[PBEsol] orthorhombic HfVTi2N4 (#25): volume = 9.6 Å³/atom
[r2SCAN+rVV10] triclinic In2GaAlSiTe4 (#1): volume = 31.2 Å³/atom
[r²SCAN] hexagonal La2YMg6 (#191): volume = 27.8 Å³/atom
[HSE06] Ta5Mn4Ni (P4/mmm): volume = 14.2 Å³/atom
[r²SCAN] TaVW2 (Fm-3m): volume = 15.7 Å³/atom
[PBEsol] trigonal PbMn2F6 (#162): volume = 15.3 Å³/atom
[PBEsol] tetragonal Pb4BeS4Te (#87): volume = 24.2 Å³/atom
[PBEsol+U+D3(BJ)] monoclinic Li5CuO4 (#12): volume = 9.2 Å³/atom
[r²SCAN] WPt3 (P-6m2): volume = 15.4 Å³/atom
[r²SCAN] Li3CuAl2O6 (C2/m): volume = 8.2 Å³/atom
[SevenNet-l3i5 (machine-learned potential)] tetragonal ZrFePd2 (#139): volume = 15.7 Å³/atom
[r2SCAN+rVV10] MgTe0.979O0.021 (#186), statistically disordered mixed crystal: volume = 32.7 Å³/atom
[SCAN+rVV10] TlI-type SnS, +3% biaxial strain in the (001) plane: volume = 24.9 Å³/atom [measured: unstrained SnS (Pnma): volume = 24.19 Å³/atom (diffraction)]
[r²SCAN] Na2ZrSe3 (C2/m): volume = 24.0 Å³/atom [measured: volume = 23.81 Å³/atom (diffraction)]
[optB86b-vdW] cubic PdAgZnTl (#216): volume = 17.6 Å³/atom
[PBEsol] O3-NaCoO2 (R-3m): volume = 9.3 Å³/atom
[r²SCAN] La4Pt3Au5 (Pm): volume = 22.9 Å³/atom
[PBEsol] rhombohedral ordered In1.5Al0.5O3 (#146), at 9 GPa: volume = 11.0 Å³/atom
[rVV10] trigonal YGeTe3 (#162): volume = 34.3 Å³/atom
[r²SCAN] GaAlS3 (Pnma): volume = 20.9 Å³/atom
[HSE06] Ca2HfTiO6 (I4/m), at 3 GPa: volume = 11.8 Å³/atom
[r²SCAN] cubic MnNiPdAl (#216): volume = 13.3 Å³/atom
[r²SCAN] tetragonal Sr2MgAg4Al3 (#115): volume = 22.7 Å³/atom
[r²SCAN] RbKCl2 (Fm-3m): volume = 28.7 Å³/atom
[r2SCAN+SOC] Ta2WMo2 (I4mm): volume = 16.5 Å³/atom
[PET-MAD-S 1.6 (machine-learned potential)] orthorhombic ordered Sc0.25In0.5Al0.25N (#38), at 12 GPa: volume = 13.0 Å³/atom
[Stillinger-Weber (force field)] trigonal ordered Hg0.375Cd0.625S0.875Se0.125 (#156): volume = 25.3 Å³/atom
[r²SCAN] orthorhombic Sc2S3 (#70), at 0.5 GPa: volume = 21.2 Å³/atom
[r²SCAN] orthorhombic ordered Si0.5Sn0.5 (#44), -1.5% uniaxial strain along [001]: volume = 28.4 Å³/atom
[HSEsol] monoclinic ordered Mg0.25Zn0.25Cd0.5Te (#6): volume = 32.1 Å³/atom
[r²SCAN] Sn3Ge3Se5Te (P3m1): volume = 26.5 Å³/atom
[r²SCAN] hexagonal Pt2Zn3Ge2 (#194): volume = 16.5 Å³/atom